DFT results

We ran GGA-PBEsol on VPd2Pt (space group P4/mmm) (-1.6% biaxial strain in the (100) plane) and found that its minimum optical phonon frequency ω_min at the Γ point (imaginary modes negative) is 120.0 cm^-1.
We ran GGA-PBEsol on Cd2Zn2S3Se (space group Cmm2) (+2.4% uniaxial strain along [010]) and found that its minimum optical phonon frequency ω_min at the Γ point (imaginary modes negative) is 51.99 cm^-1.
When Ir2CoNi (space group C2/m) is calculated with MACE-MPA-0 (machine-learned potential), the minimum optical phonon frequency ω_min at the Γ point (imaginary modes negative) is 105.8 cm^-1.
We ran GGA-PBEsol on Sc2S (space group P6_3mc) and found that its minimum optical phonon frequency ω_min at the Γ point (imaginary modes negative) is 66.04 cm^-1.
We ran GGA-PBEsol on sinoite (Si2N2O) (-3% biaxial strain in the (010) plane) and found that its minimum optical phonon frequency ω_min at the Γ point (imaginary modes negative) is 197.5 cm^-1, its average κL at room temperature is 70.18 W m-1 K-1 and its mean κ_lat of the monoisotopic crystal at room temperature is 71.09 W m-1 K-1.
We ran HSE06+D3(BJ) on TiNBr (space group R-3m) (-3% uniaxial strain along [11-20]) and found that its minimum optical phonon frequency ω_min at the Γ point (imaginary modes negative) is 86.01 cm^-1.
We ran HSE on Ga3AlN2P2 (space group P3m1) (on the lattice of Ga3AlN2As2) and found that its minimum optical phonon frequency ω_min at the Γ point (imaginary modes negative) is 72.55 cm^-1.
We ran r²SCAN on MgInZr8Ag2 (space group I4/mmm) (on the lattice of MgInZr8Cu2) and found that its minimum optical phonon frequency ω_min at the Γ point (imaginary modes negative) is 82.22 cm^-1.
When Ru (space group Fmm2) is calculated with GGA-PBEsol, the minimum optical phonon frequency ω_min at the Γ point (imaginary modes negative) is 82.01 cm^-1.
When NaKCl2 (space group R-3m) is calculated with GGA-PBEsol, the minimum optical phonon frequency ω_min at the Γ point (imaginary modes negative) is 111.8 cm^-1.
We ran HSE on Al4AsS3 (space group I4/mmm) (+3.6% uniaxial strain along [001]) and found that its minimum optical phonon frequency ω_min at the Γ point (imaginary modes negative) is -128.4 cm^-1.
When MgZnO2 (space group R3m) (at 4 GPa) is calculated with GGA-PBEsol, the minimum optical phonon frequency ω_min at the Γ point (imaginary modes negative) is 111.0 cm^-1, the mean clamped-ion dielectric constant is 3.867 and the static refractive index n(0) averaged over directions is 1.966.
We ran GGA-PBEsol on Si4GeSn3 (space group P2) (-1.2% uniaxial strain along [001]) and found that its minimum optical phonon frequency ω_min at the Γ point (imaginary modes negative) is 46.46 cm^-1.
We ran GGA-PBEsol on CsBe4P3 (space group P4/mmm) (at 4 GPa) and found that its minimum optical phonon frequency ω_min at the Γ point (imaginary modes negative) is 89.53 cm^-1.
When ScPt2Zn (space group I4/mmm) is calculated with DFT-LDA, the minimum optical phonon frequency ω_min at the Γ point (imaginary modes negative) is 108.1 cm^-1.
When NaAgMnH6 (space group F-43m) is calculated with WC, the minimum optical phonon frequency ω_min at the Γ point (imaginary modes negative) is -544.8 cm^-1.
When CdHg5S2Se4 (space group P1) (-0.5% biaxial strain in the (001) plane) is calculated with PET-MAD-S 1.6 (machine-learned potential), the minimum optical phonon frequency ω_min at the Γ point (imaginary modes negative) is 18.81 cm^-1.
We ran GAM on Ba2Zn2AsSbF2 (space group P4mm) (-0.5% uniaxial strain along [100]) (remark: doubtful: the k-mesh, or the interpolation on it, may be too coarse) and found that its minimum optical phonon frequency ω_min at the Γ point (imaginary modes negative) is -31.29 cm^-1.
We ran GGA-PBEsol on Nb2Os (space group P-3m1) and found that its minimum optical phonon frequency ω_min at the Γ point (imaginary modes negative) is 138.3 cm^-1.
We ran HSEsol on Sc3ZnAl2 (space group P4/mmm) (-3% biaxial strain in the (110) plane) and found that its minimum optical phonon frequency ω_min at the Γ point (imaginary modes negative) is 131.9 cm^-1.
When BeMgCd2Te4 (space group P-42m) (+0.8% biaxial strain in the (001) plane) is calculated with r²SCAN, the minimum optical phonon frequency ω_min at the Γ point (imaginary modes negative) is 39.52 cm^-1, the mean clamped-ion dielectric constant is 6.715, the static refractive index n(0) averaged over directions is 2.591 and the birefringence (ne − no) is 0.009.
We ran r²SCAN on Cu2InGaSe2Te2 (space group C2) and found that its minimum optical phonon frequency ω_min at the Γ point (imaginary modes negative) is 55.64 cm^-1.
We ran HSE03 on TiSi2-type TiGe2 (+1% biaxial strain in the (001) plane, other dimensions held) and found that its minimum optical phonon frequency ω_min at the Γ point (imaginary modes negative) is 89.22 cm^-1.
We ran GGA-PBEsol on trirutile MgTa2O6 (-1.5% biaxial strain in the (001) plane) and found that its minimum optical phonon frequency ω_min at the Γ point (imaginary modes negative) is 34.01 cm^-1, its mean clamped-ion dielectric constant is 5.158, its static refractive index n(0) averaged over directions is 2.271 and its birefringence (ne − no) is 0.111. In experiments on unstrained MgTa2O6 (P42/mnm), the refractive index is 2.07 (in the basal plane, direct focusing in a polarizing microscope).